First-principles data

Formula; Symmetry; Case; experiment; Theory; Remark; Result
YSbTe4; P4/nmm, #129; -; -; r²SCAN; -; "plasma frequency along a 8.31 eV; plasma frequency along b 8.31 eV; plasma frequency along c 0.60 eV; difference between the highest and the lowest plasma frequency in r2SCAN 7.71 eV"
Sr5Ti2N6; C2/c, #15; Ti-on-Sr antisite, 8f position, fractional coordinates 0.16, 0.38, 0.72, synthesis conditions most favouring the defect; -; r2SCAN with HSE06 band edges; -; "formation energy with Fermi level at valence band top (charge +2) -1.07 eV; formation energy with Fermi level at valence band top (charge 0) 3.06 eV"
monoclinic hafnium molybdate; C2/c, #15; Nb replacing Hf; -; HSE06; -; "transition level above valence band (+1/0) 3.45 eV; transition level below conduction band (+1/0) 0.93 eV"
KZnF3(110) with a GdScO3(001) overlayer; -; -; -; r2SCAN+rVV10; -; "work of separation 2.25 J/m²; shortest distance across 1.93 Å; interface dipole -0.38 eV"
CsRbSiO2S; C2/m, #12; -; -; r2SCAN+rVV10; -; "electron density of states mass 0.40 m_e; effective density of conduction states at 300 K 6.3e+18 per cm³; distance to the next conduction band 1.44 eV; hole mass 13 m_e; hole density of states mass 12 m_e; effective density of valence states at 300 K 1.1e+21 per cm³"
Ca2AlTaO6; Fm-3m, #225; lattice parameters set to Sr2AlTaO6 values; -; WC; doubtful; hole mass (harmonic mean over directions) 1.164 m_e
apatite-type strontium chlorovanadate; -; -; -; r²SCAN; -; "nearest neighbours (V–O) 1.70 Å; nearest neighbours (Sr–O) 2.45 Å; nearest neighbours (Sr–Cl) 3.16 Å"
Na2Cu2(P2O7)F2; C2/c, #15; -; -; r2SCAN+U; -; "electrons per atom (filled shells, F 2p) 5.7; band centre from the valence band top (filled shells, F 2p) -2.38 eV"
B2 RuGa; -; -; -; r²SCAN; -; "permittivity at 633 nm (ε1) 0.16; permittivity at 633 nm (ε2) 4.1"
La4AsPTe2; Pmm2; -3% biaxial strain in the (001) plane, other dimensions held; -; optB88-vdW; -; calculated band gap 0.00 eV
BaAu2O4; I41/a; interstitial Ba; -; r2SCAN with HSE06 band edges; further charges may be stable; "transition level above valence band (+2/0) 1.53 eV; transition level below conduction band (+2/0) 1.56 eV"
Ti8C3N2; C2/m, #12; (110) face, d_slab = 10.2 Å; -; r²SCAN; -; density of states within about 0.2 eV of the Fermi level 0.765 states/eV per atom
TiPd2In2; Pmmn, #59; -; -; r²SCAN; -; "field gradient Vzz (Ti) -3.78 ×10²¹ V/m²; field gradient's asymmetry (Ti) 0.68; quadrupole coupling size (Ti) 22.6 MHz; highest NQR line (Ti) 4.60 MHz"
NaCrSi2O6 pyroxene; -; -; highest zone-centre phonon = 1055 cm⁻¹ (powder, 295 K, Raman scattering); r2SCAN+U; without LO-TO splitting; highest zone-center phonon frequency 1059 cm-1
Ti2Ir2BiAs; Pm; Se on As's site, site 1b at 0.62 0.5 0.39, in the growth that favours it most; -; r2SCAN with HSE06 band edges; further charges may be stable; formation energy with Fermi level in mid gap 1.28 eV
ZnInGaSe2S2; C2, #5; calculated at 300 K; -; r²SCAN; -; "lattice thermal conductivity 8.0 W/(m K); isotopically pure lattice thermal conductivity 8.1 W/(m K); lattice thermal conductivity in 100 nm grains 3.7 W/(m K); lattice thermal diffusivity 5.1 mm²/s; isochoric heat capacity 1.57 MJ/(m³ K); heat capacity weighted anharmonic linewidth percent of frequency 1.2"
ordered GaSb0.5P0.5; P-4m2, #115; electrons as charge carriers; -; r2SCAN + spin-orbit coupling; The undoped crystal's own electrons and holes change the coefficient by 10 μV/K or more up to 10¹⁸ per cm³ at 600 K and up to 10¹⁹ at 900 K, and the second set's often at heavier doping and lower temperature too. Those values hang on the gap, and on giving electrons and holes the same relaxation time. r2SCAN usually makes a gap too narrow. HSE06 gives these bands a gap of 0.68 eV; "highest power factor over relaxation time (300 K) 6.3 ×10¹⁰ W/(m K² s); highest power factor over relaxation time (600 K) 28 ×10¹⁰ W/(m K² s); highest power factor over relaxation time (900 K) 63 ×10¹⁰ W/(m K² s)"
TiOI; Pmmn, #59; -; -; r2SCAN+U+rVV10 shifted to the HSE06 gap; -; "refractive index at 589 nm (along a) 2.43; refractive index at 589 nm (along b) 2.31; refractive index at 589 nm (along c) 2.41"
C9H14EuN3O10S3; P-1, #2; -; -; r2SCAN+rVV10; -; "hole mass (at 12° from b) 3.9 m_e; hole mass (at 8° from a) 24 m_e"
ThIrSi3; I4mm, #107; (100) face, d_slab = 6.4 Å; -; HSE06; -; density of states within about 0.2 eV of the Fermi level 0.439 states/eV per atom
Ba2RuPdGa6; R-3m, #166; -; -; r²SCAN; -; "unscreened plasma energy of free electrons 2.71 eV; least unscreened plasma energy over polarisations 2.47 eV; lowest plasmon 11.87 eV; sunlight absorbed by an opaque piece 45 %; daylight through a 10 nm film 25 %; width of hyperbolic range 0.00 eV"
PbZnS2; Pmn21; at 1 GPa; -; r²SCAN; -; "lattice constant a 3.917 Å; lattice constant b 11.47 Å; lattice constant c 4.491 Å; density 5.540 g/cm³; mean distance to the nearest neighbour 2.470 Å"
RbTl(SO4)2; R32, #155; p-type carriers; -; r2SCAN + spin-orbit coupling; -; "Seebeck coefficient at 600 K (doping 1e+18 per cm³) 787 μV/K; Seebeck coefficient at 600 K (doping 1e+19 per cm³) 589 μV/K; Seebeck coefficient at 600 K (doping 1e+20 per cm³) 391 μV/K; Seebeck coefficient at 600 K (doping 1e+21 per cm³) 200 μV/K"
HgPtO2; R-3m; -; -; r²SCAN; -; "electrons per atom (filled shells, Hg 5d) 10; band centre from the Fermi level (filled shells, Hg 5d) -6.68 eV; electrons per atom (filled shells, Pt 5d) 7.7; band centre from the Fermi level (filled shells, Pt 5d) -5.39 eV; electrons per atom (filled shells, O 2p) 4.8; band centre from the Fermi level (filled shells, O 2p) -6.21 eV"